## Fe4Co3Pd (P4/mmm), P4/mmm order with 50% unlike pairs
LDA results
theoretical density: 9.979 g/cm³
average distance from each atom to its closest neighbor: 2.412 Å

## KCuSb2Se4 (Cmcm)
r²SCAN+rVV10 results
formation energy per atom: -0.50 eV per atom

## NdRuSi<sub>3</sub> (I4mm, #107)
PBEsol, quasi-harmonic to first order results
average linear thermal expansion coefficient from 300 to 1000 K calculated with PBEsol: 9.5 10⁻⁶/K
α<sub>L</sub> (directional mean, 300 K, PBEsol): 8.8 10⁻⁶/K
GGA-PBEsol mean Grüneisen coefficient at room temperature: 1.56
α<sub>V</sub> B<sub>T</sub> (300 K, PBEsol): 3.36 MPa/K

## NaSbF<sub>6</sub> (Fm-3m, #225), at 10 GPa
PBEsol results
elastic tensor component C<sub>11</sub>: 211.3 GPa
elastic tensor component C<sub>12</sub>: 19.77 GPa
elastic tensor component C<sub>44</sub>: -0.15 GPa

## γ-Na2UF6
r2SCAN results
theoretical density: 5.31 g/cm³
energy relative to the most stable decomposition products: 9 meV per atom
atomization energy per atom: 5.05 eV per atom
measured: density 5.06 g/cm³ (γ, orthorhombic, X-ray diffraction)

## Cs2CaSnH6 (Amm2)
r2SCAN results
theoretical density: 3.57 g/cm³
atomization energy per atom: 2.35 eV per atom

## LaAu<sub>2</sub>In<sub>2</sub> (P4/nmm, #129)
r2SCAN results
theoretical density: 10.45 g/cm³
atomization energy per atom: 3.79 eV per atom
total DOS at the Fermi energy: 0.551 per eV per atom

## CaNiN (P4<sub>2</sub>/mmc, #131), at: X
r²SCAN, harmonic results
lowest zone-centre optical mode frequency calculated with r2SCAN (negative if imaginary): 120 cm-1
r2SCAN frequency of the highest-lying Γ phonon before the LO-TO correction: 848 cm-1
lowest cell-doubling phonon frequency (r2SCAN, negative if imaginary): 68 cm-1
most negative vibrational frequency with the r2SCAN meta-GGA (0 if all frequencies are real): 0 cm-1
highest frequency in the r²SCAN phonon dispersion: 871 cm-1
r²SCAN mean phonon frequency: 321 cm-1

## CaSnTe<sub>2</sub> (P4/nmm, #129)
DD-r²SCANH with spin-orbit coupling results
calculated energy band gap: 0.69 eV

## ZrHg<sub>3</sub>SnTe (P4/nmm, #129)
r2SCAN results
theoretical density: 9.92 g/cm³
atomization energy per atom: 2.46 eV per atom
total DOS at the Fermi energy: 0.26 per eV per atom

## GaAlNAs (P3m1)
r2SCAN results
V/N: 16.5 A^3/atom

## TaBO<sub>4</sub> (I4<sub>1</sub>/amd, #141)
an optimally tuned hybrid with spin-orbit coupling results
calculated energy band gap: 5.93 eV

## TlLaMnO4 (P4/nmm), double counting: following, kelvin: 600
PBEsol+DMFT at 600 K results
proportion of states on the magnetic ions at the poorer edge of the DMFT band gap, defined as 0 if the gap is absent or set by a broad band: 43 %

## Cu<sub>2</sub>Mg<sub>2</sub>Se<sub>3</sub> (R-3m, #166), temperature: 300, bands: hse06, carriers: holes, doping: 19
AMSET (r²SCAN's bands fitted to HSE06's, with spin-orbit coupling) results
AMSET hole drift mobility at room temperature: 15 cm2/V·s
hole drift mobility along the second-best axis at room temperature from AMSET: 20 cm2/V·s
ratio of POP to total scattering rate for holes in the pristine crystal at room temperature: 98 %
1/τ<sub>POP</sub> (holes, pure crystal, 300 K): 102.2 per ps
hole mobility at p = 10¹⁹ cm⁻³ and 300 K (AMSET): 22 cm2/V·s
electrical conductivity σ computed with AMSET for 10¹⁹ cm⁻³ hole doping at room temperature: 35 S/cm

## szomolnokite (H2FeSO5) (C2/c)
r2SCAN results
remark: not the ground state
largest local magnetic moment (spin contribution): 3.677 μ_B

## CsLiMgI4 (I222)
HSE06 results
calculated energy band gap: 5.03 eV

## HgWO<sub>4</sub> (C2/c, #15)
HSE06 results
remark: without LO-TO splitting
ω<sub>max</sub>(Γ): 977 cm-1
measured: highest zone-centre phonon 924 cm⁻¹ (powder, Raman scattering at ambient pressure)

## LaAlGe (I4<sub>1</sub>md, #109)
PBE results
magnetic moment: 0.00 μB per atom

## NiCrO<sub>4</sub> (Cmcm, #63)
r2SCAN results
maximal altermagnetic spin-splitting energy: 0.16 eV
average altermagnetic spin splitting: 0.026 eV
altermagnetic (AM) stabilisation energy ΔE = min(E<sub>non</sub>-AM) − min(E<sub>AM</sub>): 0.2 meV per magnetic atom

## Th<sub>3</sub>Be<sub>2</sub>Si<sub>3</sub>H (P-62m, #189)
r2SCAN results
magnetic moment: 0.00 μB per atom

## cubic Li<sub>3</sub>Sb, (001) plane strained biaxially by -1.6%
HSE06@PBE results
calculated direct band gap: 3.138 eV
measured: Li3Sb (Fm-3m): smallest direct gap 3.1 eV (film, optical)

## Li<sub>2</sub>CuAlSi<sub>2</sub> (P-4m2, #115)
r2SCAN results
theoretical density: 2.78 g/cm³
energy relative to the most stable decomposition products: 175 meV per atom
atomization energy per atom: 3.39 eV per atom
total DOS at the Fermi energy: 0.31 per eV per atom

## Mn(CN)<sub>2</sub> (P-43m, #215)
r²SCAN+rVV10 results
highest magnetic moment on any atom: 3.86 μ_B
saturation magnetization: 0.00 T
ferromagnetic stabilization energy relative to the lowest competing magnetic order: -97 meV per magnetic atom

## LiSrIrH<sub>6</sub> (F-43m, #216)
HSE06 results
calculated smallest valence-to-conduction band separation at the same k-point: 4.77 eV